Q: What does r2SCAN+rVV10 give for C24H34N2O10 [P-1, No. 2]?
A: The field gradient Vzz (N) is 2.35 ×10²¹ V/m², the field gradient's asymmetry (N) is 0.33, the quadrupole coupling size (N) is 1.16 MHz and the highest NQR line (N) is 0.966 MHz.

Q: What does r2SCAN meta-GGA give for RbK2H3 [P-3m1]?
A: The field gradient Vzz (Rb) is -2.25 ×10²¹ V/m², the field gradient's asymmetry (Rb) is 0.00, the quadrupole coupling size (Rb) is 7.25 MHz, the highest NQR line (Rb) is 3.63 MHz, the field gradient Vzz (K) is 0.37 ×10²¹ V/m² and the field gradient's asymmetry (K) is 0.00.

Q: What does r2SCAN+U give for Zn2NiMn3O8 [C2/m, No. 12]?
A: The field gradient Vzz (Zn) is -1.96 ×10²¹ V/m², the field gradient's asymmetry (Zn) is 0.11, the quadrupole coupling size (Zn) is 5.79 MHz, the highest NQR line (Zn) is 1.73 MHz, the field gradient Vzz (Ni) is -2.30 ×10²¹ V/m² and the field gradient's asymmetry (Ni) is 0.34.

Q: What does r2SCAN meta-GGA give for YRe4Si2 [P4_2/mnm, No. 136]?
A: The field gradient Vzz (Y) is 3.02 ×10²¹ V/m², the field gradient's asymmetry (Y) is 0.18, the field gradient Vzz (Re) is 6.85 ×10²¹ V/m², the field gradient's asymmetry (Re) is 0.93, the quadrupole coupling size (Re) is 321 MHz and the highest NQR line (Re) is 85.9 MHz.

Q: What does r2SCAN+rVV10 give for Ag3SnTe2 [C2/m, No. 12]?
A: The field gradient Vzz (Sn) is -35.0 ×10²¹ V/m² and the field gradient's asymmetry (Sn) is 0.15.

Task: estimate the r2SCAN+rVV10 result for Tl2TiBr5Cl [I4mm, No. 107].
Answer: field gradient Vzz (Cl) 5.86 ×10²¹ V/m², field gradient's asymmetry (Cl) 0.00, quadrupole coupling size (Cl) 11.6 MHz and highest NQR line (Cl) 5.79 MHz

Task: estimate the r2SCAN meta-GGA result for In [Cmcm].
Answer: field gradient Vzz (In) -5.58 ×10²¹ V/m², field gradient's asymmetry (In) 0.13, quadrupole coupling size (In) 104 MHz and highest NQR line (In) 17.3 MHz
In the lab, In (I4/mmm) shows a quadrupole coupling of 45.24 MHz (for In, for ¹¹⁵In, at 4.2 K, by nuclear quadrupole resonance, on a polycrystal).

Q: What does r2SCAN meta-GGA give for La2YbS4 [I-42d, No. 122]?
A: The field gradient Vzz (La) is 7.00 ×10²¹ V/m², the field gradient's asymmetry (La) is 0.22, the quadrupole coupling size (La) is 34.9 MHz, the highest NQR line (La) is 7.43 MHz, the field gradient Vzz (S) is -1.56 ×10²¹ V/m² and the field gradient's asymmetry (S) is 0.84.

Task: estimate the r2SCAN meta-GGA result for Sc2RhIrGa4 [Amm2, No. 38].
Answer: field gradient Vzz (Rh) 4.39 ×10²¹ V/m² and field gradient's asymmetry (Rh) 0.70

Task: estimate the r2SCAN+U result for Cs2Co(SO4)2·6H2O [P2_1/c, No. 14].
Answer: field gradient Vzz (Cs) 2.97 ×10²¹ V/m², field gradient's asymmetry (Cs) 0.91, quadrupole coupling size (Cs) 0.246 MHz, highest NQR line (Cs) 0.048 MHz, field gradient Vzz (Co) 10.6 ×10²¹ V/m² and field gradient's asymmetry (Co) 0.24

Q: What does r2SCAN meta-GGA give for CaMgOS [Pca2_1, No. 29]?
A: The field gradient Vzz (S) is -1.24 ×10²¹ V/m², the field gradient's asymmetry (S) is 0.46, the quadrupole coupling size (S) is 2.09 MHz and the highest NQR line (S) is 1.08 MHz.

Task: estimate the r2SCAN meta-GGA result for Na2Rh2GeO6 [C2/m, No. 12].
Answer: field gradient Vzz (Ge) 5.35 ×10²¹ V/m², field gradient's asymmetry (Ge) 0.63, quadrupole coupling size (Ge) 25.4 MHz and highest NQR line (Ge) 4.08 MHz

Q: What does r2SCAN meta-GGA give for CoNiZn2 [P4/mmm]?
A: The field gradient Vzz (Co) is -0.10 ×10²¹ V/m², the field gradient's asymmetry (Co) is 0.00, the quadrupole coupling size (Co) is 1.06 MHz, the highest NQR line (Co) is 0.227 MHz, the field gradient Vzz (Ni) is 2.06 ×10²¹ V/m² and the field gradient's asymmetry (Ni) is 0.00.

Task: estimate the r2SCAN+rVV10 result for Ca3PdBi3 [C2/m, No. 12].
Answer: field gradient Vzz (Pd) 3.87 ×10²¹ V/m², field gradient's asymmetry (Pd) 0.50, quadrupole coupling size (Pd) 61.7 MHz and highest NQR line (Pd) 17.7 MHz

Q: What does r2SCAN meta-GGA give for Ag4Zn3 [P6/mmm, No. 191]?
A: The field gradient Vzz (Zn) is -4.49 ×10²¹ V/m², the field gradient's asymmetry (Zn) is 0.79, the quadrupole coupling size (Zn) is 13.2 MHz and the highest NQR line (Zn) is 3.62 MHz.

Task: estimate the r2SCAN+rVV10 result for RbLi2InCl6 [R-3, No. 148].
Answer: field gradient Vzz (Cl) 9.72 ×10²¹ V/m², field gradient's asymmetry (Cl) 0.06, quadrupole coupling size (Cl) 19.2 MHz and highest NQR line (Cl) 9.61 MHz

Q: What does r2SCAN+rVV10 give for C14H13ClCuN2O6 [P-1, No. 2]?
A: The field gradient Vzz (Cu) is -10.6 ×10²¹ V/m², the field gradient's asymmetry (Cu) is 0.75, the quadrupole coupling size (Cu) is 56.2 MHz, the highest NQR line (Cu) is 30.6 MHz, the field gradient Vzz (Cl) is 13.8 ×10²¹ V/m² and the field gradient's asymmetry (Cl) is 0.18.

Task: estimate the r2SCAN+U result for MgFeVO4 [P4_1, No. 76].
Answer: field gradient Vzz (Mg) 0.168 ×10²¹ V/m², field gradient's asymmetry (Mg) 0.75, quadrupole coupling size (Mg) 0.810 MHz, highest NQR line (Mg) 0.223 MHz, field gradient Vzz (Fe) 1.31 ×10²¹ V/m² and field gradient's asymmetry (Fe) 0.74

Task: estimate the r2SCAN+rVV10 result for C2H10Cl4N2Zn [P212121].
Answer: field gradient Vzz (Zn) -1.97 ×10²¹ V/m², field gradient's asymmetry (Zn) 0.86, quadrupole coupling size (Zn) 5.82 MHz and highest NQR line (Zn) 1.57 MHz

Task: estimate the r2SCAN+rVV10 result for PbCd5Cl12 [C2/m, No. 12].
Answer: field gradient Vzz (Pb) 8.40 ×10²¹ V/m² and field gradient's asymmetry (Pb) 0.01

Q: What does r2SCAN+U+rVV10 give for TlMgMnCl6 [P-3]?
A: The field gradient Vzz (Mg) is 0.42 ×10²¹ V/m², the field gradient's asymmetry (Mg) is 0.00, the quadrupole coupling size (Mg) is 2.03 MHz, the highest NQR line (Mg) is 0.610 MHz, the field gradient Vzz (Mn) is 1.66 ×10²¹ V/m² and the field gradient's asymmetry (Mn) is 0.00.

Q: What does r2SCAN meta-GGA give for La3RuTl [P6_3/m, No. 176]?
A: The field gradient Vzz (La) is 6.42 ×10²¹ V/m², the field gradient's asymmetry (La) is 0.53, the quadrupole coupling size (La) is 32.0 MHz, the highest NQR line (La) is 6.65 MHz, the field gradient Vzz (Ru) is -17.0 ×10²¹ V/m² and the field gradient's asymmetry (Ru) is 0.00.

Task: estimate the r2SCAN meta-GGA result for MgAu2Ga [P6_3/mmc, No. 194].
Answer: field gradient Vzz (Mg) -0.31 ×10²¹ V/m², field gradient's asymmetry (Mg) 0.00, quadrupole coupling size (Mg) 1.47 MHz, highest NQR line (Mg) 0.441 MHz, field gradient Vzz (Ga) 12.4 ×10²¹ V/m² and field gradient's asymmetry (Ga) 0.00

Task: estimate the r2SCAN meta-GGA result for Sc8Ru2Al [Imm2, No. 44].
Answer: field gradient Vzz (Ru) 7.77 ×10²¹ V/m², field gradient's asymmetry (Ru) 0.70, quadrupole coupling size (Ru) 86.4 MHz, highest NQR line (Ru) 24.0 MHz, field gradient Vzz (Al) -0.86 ×10²¹ V/m² and field gradient's asymmetry (Al) 0.78

Q: What does r2SCAN meta-GGA give for YAgAuSi2 [I-4m2, No. 119]?
A: The field gradient Vzz (Y) is 1.20 ×10²¹ V/m², the field gradient's asymmetry (Y) is 0.00, the field gradient Vzz (Ag) is -3.24 ×10²¹ V/m² and the field gradient's asymmetry (Ag) is 0.00.

Q: What does r2SCAN meta-GGA give for LaPd2PtGe [I4mm]?
A: The field gradient Vzz (La) is 3.54 ×10²¹ V/m², the field gradient's asymmetry (La) is 0.00, the quadrupole coupling size (La) is 17.6 MHz, the highest NQR line (La) is 3.77 MHz and the field gradient Vzz (Pd) is -3.48 ×10²¹ V/m².

Task: estimate the r2SCAN+rVV10 result for AlPSe4 [C2/c].
Answer: field gradient Vzz (Al) -0.70 ×10²¹ V/m², field gradient's asymmetry (Al) 0.68, quadrupole coupling size (Al) 2.46 MHz, highest NQR line (Al) 0.688 MHz, field gradient Vzz (P) 0.59 ×10²¹ V/m² and field gradient's asymmetry (P) 0.28

Q: What does r2SCAN+rVV10 give for K3Ga2As2 [Immm]?
A: The field gradient Vzz (Ga) is 7.86 ×10²¹ V/m², the field gradient's asymmetry (Ga) is 0.58, the quadrupole coupling size (Ga) is 32.5 MHz, the highest NQR line (Ga) is 17.1 MHz, the field gradient Vzz (As) is 8.99 ×10²¹ V/m² and the field gradient's asymmetry (As) is 0.30.

Q: What does r2SCAN meta-GGA give for BaRh2AsP [I4mm, No. 107]?
A: The field gradient Vzz (As) is -3.76 ×10²¹ V/m², the field gradient's asymmetry (As) is 0.00, the quadrupole coupling size (As) is 28.2 MHz, the highest NQR line (As) is 14.1 MHz, the field gradient Vzz (P) is -2.64 ×10²¹ V/m² and the field gradient's asymmetry (P) is 0.00.

Task: estimate the r2SCAN meta-GGA result for CaAgAu2 [P4/mmm, No. 123].
Answer: field gradient Vzz (Ca) -0.01 ×10²¹ V/m², field gradient Vzz (Ag) 5.95 ×10²¹ V/m² and field gradient's asymmetry (Ag) 0.00

Q: What does r2SCAN+rVV10 give for In2ZrBr4Cl2 [C2/m, No. 12]?
A: The field gradient Vzz (Cl) is 3.10 ×10²¹ V/m², the field gradient's asymmetry (Cl) is 0.05, the quadrupole coupling size (Cl) is 6.13 MHz and the highest NQR line (Cl) is 3.07 MHz.

Task: estimate the r2SCAN+U result for PbV6O11 [C2/m, No. 12].
Answer: field gradient Vzz (Pb) -2.55 ×10²¹ V/m² and field gradient's asymmetry (Pb) 0.70